DFT results

Task: estimate the DFT (r2SCAN) result for orthorhombic intermetallic LaAgZn2 in No. 62.
Answer: E_above_hull 10 meV/atom, cohesive energy per atom 2.77 eV per atom, DOS at the Fermi level 0.71 per eV per atom, Sommerfeld parameter γ from the bare DOS at E_F 6.68 mJ/(mol K²) and volumetric mass density 7.52 g/cm3

Task: estimate the DFT (r2SCAN) result for monoclinic CuGaGe13Si17 in No. 6.
Answer: E_above_hull 73 meV/atom, cohesive energy per atom 4.20 eV per atom, DOS at the Fermi level 0.10 per eV per atom, Sommerfeld parameter γ from the bare DOS at E_F 8.0 mJ/(mol K²) and volumetric mass density 3.83 g/cm3

Q: What does DFT (r2SCAN) give for tetragonal ZrCrP (zirconium chromium phosphide) in No. 139?
A: The E_above_hull is 56 meV/atom, the cohesive energy per atom is 5.17 eV per atom, the DOS at the Fermi level is 0.61 per eV per atom, the Sommerfeld parameter γ from the bare DOS at E_F is 4.35 mJ/(mol K²) and the volumetric mass density is 6.23 g/cm3.

Q: What does DFT (r2SCAN) give for FeCo2Al4 in I4/mmm?
A: The E_above_hull is 90 meV/atom, the cohesive energy per atom is 4.39 eV per atom, the DOS at the Fermi level is 0.22 per eV per atom, the Sommerfeld parameter γ from the bare DOS at E_F is 3.57 mJ/(mol K²) and the volumetric mass density is 5.12 g/cm3.

Q: What does r2SCAN+U give for monoclinic Ag5Cr2Cl12 (silver chromium chloride) in No. 12?
A: The E_above_hull is 35 meV/atom, the DOS at the Fermi level is 0.08 per eV per atom, the Sommerfeld parameter γ from the bare DOS at E_F is 3.8 mJ/(mol K²) and the volumetric mass density is 4.02 g/cm3.

Task: estimate the DFT (r2SCAN) result for hexagonal UAuGe (uranium gold germanide) in No. 194.
Answer: E_above_hull 0.0 meV/atom, cohesive energy per atom 4.74 eV per atom, DOS at the Fermi level 0.88 per eV per atom, Sommerfeld parameter γ from the bare DOS at E_F 6.24 mJ/(mol K²), volumetric mass density 12.68 g/cm3 and E_form (SOC) -0.501 eV per atom

Q: What does DFT (r2SCAN) give for rhombohedral intermetallic FeIr in No. 166?
A: The E_above_hull is 80 meV/atom, the cohesive energy per atom is 6.02 eV per atom, the DOS at the Fermi level is 0.72 per eV per atom, the Sommerfeld parameter γ from the bare DOS at E_F is 3.40 mJ/(mol K²), the volumetric mass density is 15.48 g/cm3 and the E_form (SOC) is -0.124 eV per atom.

Q: What does DFT (r2SCAN) give for tetragonal intermetallic FeRu5Ga4 in No. 123?
A: The E_above_hull is 24 meV/atom, the cohesive energy per atom is 5.02 eV per atom, the DOS at the Fermi level is 0.85 per eV per atom, the Sommerfeld parameter γ from the bare DOS at E_F is 20.1 mJ/(mol K²) and the volumetric mass density is 10.44 g/cm3.

Task: estimate the DFT (r2SCAN) result for tetragonal intermetallic CaAg4 in No. 87.
Answer: E_above_hull 45 meV/atom, cohesive energy per atom 2.86 eV per atom, DOS at the Fermi level 0.34 per eV per atom, Sommerfeld parameter γ from the bare DOS at E_F 4.05 mJ/(mol K²) and volumetric mass density 7.98 g/cm3

Q: What does DFT (r2SCAN) give for cubic intermetallic ScCo2Al in No. 225?
A: The E_above_hull is 4 meV/atom, the cohesive energy per atom is 4.69 eV per atom, the DOS at the Fermi level is 0.31 per eV per atom, the Sommerfeld parameter γ from the bare DOS at E_F is 2.88 mJ/(mol K²) and the volumetric mass density is 5.99 g/cm3.

Task: estimate the DFT (r2SCAN) result for Hf4Co2Al5 in P2/m.
Answer: E_above_hull 109 meV/atom, cohesive energy per atom 5.21 eV per atom, DOS at the Fermi level 0.36 per eV per atom, Sommerfeld parameter γ from the bare DOS at E_F 9.5 mJ/(mol K²), volumetric mass density 8.45 g/cm3 and E_form (SOC) -0.410 eV per atom

As measured, LaCuSb2 (P4/nmm) has a Sommerfeld coefficient of 4.64 mJ/(mol K²) (by relaxation calorimetry, on a single crystal).
Task: estimate the r2SCAN+rVV10 result for tetragonal LaCuSb2 (lanthanum copper antimonide) in No. 129.
Answer: E_above_hull 0.0 meV/atom, cohesive energy per atom 4.33 eV per atom, DOS at the Fermi level 0.36 per eV per atom, Sommerfeld parameter γ from the bare DOS at E_F 3.40 mJ/(mol K²), volumetric mass density 7.49 g/cm3 and E_form (SOC) -0.846 eV per atom

In experiments on FeTaTe4 (Pmn21), the density is 8.35 g/cm³ (β, single crystal, 295 K, crystal partly transformed by heating to 450 °C, poor refinement, single-crystal X-ray diffraction).
Task: estimate the r2SCAN+rVV10 result for FeTaTe4 in Pmn21.
Answer: E_above_hull 19 meV/atom, cohesive energy per atom 4.13 eV per atom, DOS at the Fermi level 0.29 per eV per atom, Sommerfeld parameter γ from the bare DOS at E_F 4.08 mJ/(mol K²), volumetric mass density 8.05 g/cm3 and E_form (SOC) -0.250 eV per atom

Task: estimate the DFT (r2SCAN) result for orthorhombic Y7Rh2Se2 (yttrium rhodium selenide) in No. 44.
Answer: E_above_hull 14 meV/atom, cohesive energy per atom 5.17 eV per atom, DOS at the Fermi level 0.57 per eV per atom, Sommerfeld parameter γ from the bare DOS at E_F 14.7 mJ/(mol K²) and volumetric mass density 5.92 g/cm3

Q: What does DFT (r2SCAN) give for cubic intermetallic SrAl7 in No. 225?
A: The E_above_hull is 321 meV/atom, the cohesive energy per atom is 3.21 eV per atom, the DOS at the Fermi level is 0.29 per eV per atom, the Sommerfeld parameter γ from the bare DOS at E_F is 5.52 mJ/(mol K²) and the volumetric mass density is 3.01 g/cm3.

Q: What does DFT (r2SCAN) give for orthorhombic La2Pd8As (lanthanum palladium arsenide) in No. 38?
A: The E_above_hull is 0.0 meV/atom, the cohesive energy per atom is 4.72 eV per atom, the DOS at the Fermi level is 0.41 per eV per atom, the Sommerfeld parameter γ from the bare DOS at E_F is 10.8 mJ/(mol K²) and the volumetric mass density is 9.60 g/cm3.